First-principles data

When trigonal HfZrTi₂S₈ (P3m1) ((0001) plane strained biaxially by +3%) is calculated with optB88-vdW, the E_strained − E_unstrained is 18.36 meV atom⁻¹ and the average in-plane stress (tensile positive) is 4.452 GPa.

When cubic LuHg₂F₇ (Fd3̄m) is calculated with r²SCAN, the net magnetic moment μ is 0.00 Bohr magnetons per atom.

We ran PBEsol on tetragonal Mg₂Rh (I4/mmm) and found that its volume per atom is 16.8 Å³ per atom.

When orthorhombic CaCoGe (Pnma) is calculated with r²SCAN, the maximum local magnetic moment is 1.67 μB, the volume magnetization μ_0M is 0.00 T, the unsigned degree of spin polarisation at E_F is 0.0 % and the energy gain of the FM state over the most stable alternative spin configuration is -82.6 meV per magnetic atom.

When ilmenite-type magnesium titanate (pressure: 7.5 GPa) is calculated with PET-OMAD-S (machine-learned potential), the G_Hill is 94.37 GPa, the Hill-averaged Young's modulus is 244.9 GPa, the single-crystal elastic constant C11 is 362.4 GPa, the single-crystal elastic constant C12 is 174.1 GPa, the single-crystal elastic constant C13 is 121.8 GPa and the single-crystal elastic constant C33 is 283.6 GPa.

We ran r²SCAN on hexagonal zirconium monotelluride (ZrTe) (P6̄m2) (+1.2% axial strain in the [0001] direction) and found that its E_strained − E_unstrained is 1.398 meV atom⁻¹ and its uniaxial stress (tension positive) is 1.566 GPa.

When Nb3Co2Ni4Ga3 (P-3m1) is calculated with PBE, the net magnetic moment μ is 0.18 Bohr magnetons per atom.

When the (110) surface of TiCo2Hg (Fm-3m) (6.4 Å film) is calculated with r²SCAN, the calculated bandgap energy is 0.00 eV.

When Lu2InGaO6 (P-6m2) is calculated with r²SCAN, the hole effective mass m_h* harmonically averaged over directions is 1.150 m_e.

When SrAs (P63/mmc) is calculated with r2SCAN+rVV10, the volume per atom is 30.5 Å³ per atom.

We ran MACE-MPA-0 (machine-learned potential) on cubic CaAl₆ (Pm3̄m) and found that its volume per atom is 33.4 Å³ per atom.

We ran the Bethe-Salpeter equation (on r2SCAN's bands) on monoclinic RaThBr₆ (C2/c) (gap: HSE06) and found that its Bethe-Salpeter binding energy E_b of the first singlet exciton is 1.660 eV, its energy of the first non-dark singlet exciton relative to the lowest singlet is 219 meV and its ΔE_ST is 27.8 meV.

When trigonal K₂MgBi₆ (P3̄m1) is calculated with r²SCAN, the ρ_calc is 7.40 g cm⁻³, the E_coh per atom is 2.11 eV per atom and the density of states at the Fermi level is 0.555 per eV per atom.

In the lab, CaF2 (Fm-3m) at ambient pressure shows a bulk modulus of 86 GPa (from measured single-crystal elastic constants). When fluorite calcium fluoride (pressure: 4 GPa) is calculated with PET-OMAD-S (machine-learned potential), the bulk modulus K is 108 GPa.

When RuGa (Pm-3m) is measured, the volume is 13.64 Å³/atom (diffraction). We ran PW91 on CsCl-type RuGa and found that its volume per atom is 14.0 Å³ per atom.

When half-Heusler TiPtGe (pressure: 6 GPa) is calculated with PBEsol, the volume per atom is 16.7 Å³ per atom.

When AlBP2 (P-4m2) is calculated with PBEsol, the volume per atom is 15.7 Å³ per atom.

We ran r²SCAN on orthorhombic NaAgBiO₃ (Pnn2) and found that its ρ_calc is 7.07 g cm⁻³, its energy above the convex hull of competing phases is 73 meV atom⁻¹ and its E_coh per atom is 3.47 eV per atom.

We ran r2SCAN+U on Al2TiVO6 (P1) and found that its maximum local magnetic moment is 1.57 μB, its volume magnetization μ_0M is 0.37 T and its energy gain of the FM state over the most stable alternative spin configuration is 3 meV per magnetic atom.

We ran r2SCAN+rVV10 on orthorhombic K₂GeAs₂ (Ibam) (remark: without LO-TO splitting) and found that its highest phonon wavenumber at q = 0 (without LO–TO splitting) is 276 cm⁻¹.

When triclinic Hg₂MoO₄·H₂O (P1) is calculated with r²SCAN, the formation enthalpy is -1.24 eV per atom.

When Ti2HfCN2 (I4/mmm) is calculated with r²SCAN, the single-crystal elastic constant C33 is 616.1 GPa, the single-crystal elastic constant C44 is 188.6 GPa, the direction-averaged Drude plasma frequency is 6.231 eV, the unscreened plasma energy in the basal plane is 6.044 eV, the free-carrier plasma energy in the c direction is 6.590 eV and the directionally averaged resistivity–mean free path product is 8.517 10⁻¹⁶ Ω m².

In the lab, Pd (fcc, Fm-3m) shows a work function of 5.12 eV. We ran r²SCAN on hcp palladium(101̄0) (4.8 Å thick film) and found that its work function φ is 5.22 eV.

Measurements on unstrained VB2 (P6/mmm) find a Young's modulus of 510 GPa. When hexagonal vanadium diboride (VB₂) (P6/mmm) (same cell size and shape as TaB₂) is calculated with r²SCAN, the density of states N(E) averaged over approximately E_F ± 0.2 eV is 0.556 states/eV per atom, the Fermi-surface average of v_F is 3.919 10⁵ m/s, the G_Hill is 147.3 GPa, the Hill-averaged Young's modulus is 330.0 GPa, the single-crystal elastic constant C11 is 462.4 GPa and the single-crystal elastic constant C12 is 41.58 GPa.